First-principles data

Within DFT-r2SCAN, Ba2Ni7P4 [Pmn21] is found to have a volume per atom of 15.6 Å^3/atom.
Within DFT-HSE06, TiB3 [C2/m] is found to have a volume per atom of 8.4 Å^3/atom.
Within MACE-MPA-0 (machine-learned potential), YUO4 [P4/mmm] (ε_biax = +0.8% in the (001) plane) is found to have a volume per atom of 13.1 Å^3/atom.
Nb2Ir2GaBi [I-42d] was studied in r2SCAN+rVV10, where its volume per atom equals 19.4 Å^3/atom.
Within DFT-HSE06, ordered Sr0.5Ca0.5PdAl2Si [C2] (ε_biax = -2.4% in the (100) plane) is found to have a volume per atom of 18.6 Å^3/atom.
Within AM05, CaC4Se4 [I41/amd] is found to have a volume per atom of 27.4 Å^3/atom.
Within DFT-r2SCAN, Mg4Rh5In [P4/mmm] is found to have a volume per atom of 15.1 Å^3/atom.
Within vdW-DF-cx, L21 Ni2VGa is found to have a volume per atom of 11.8 Å^3/atom. In experiments on it, the volume is 12.23 Å³/atom (diffraction).
Within DFT-PBEsol, Zr6CBi [R-3] is found to have a volume per atom of 20.7 Å^3/atom.
Within DFT-r2SCAN, Pd7CuP2 [I4/mmm] is found to have a volume per atom of 14.8 Å^3/atom.
MgAs2O6 [P-421m] was studied in DFT-PBEsol, where its volume per atom equals 9.9 Å^3/atom.
SmNi2Sb2 [P4/nmm] was studied in r2SCAN+rVV10, where its volume per atom equals 19.2 Å^3/atom.
HfWNbC3 [P3m1] was studied in MACE-MPA-0 (machine-learned potential), where its volume per atom equals 11.3 Å^3/atom.
MgO [Fm-3m] was studied in DFT-r2SCAN, where its volume per atom equals 9.3 Å^3/atom. Measurements on it find a volume of 9.34 Å³/atom (diffraction).
Within DFT-r2SCAN, ordered AuIn1.5Ga0.5 [P-4m2] is found to have a volume per atom of 22.6 Å^3/atom.
Within DFT-r2SCAN, YScCuAg [P4mm] is found to have a volume per atom of 20.3 Å^3/atom.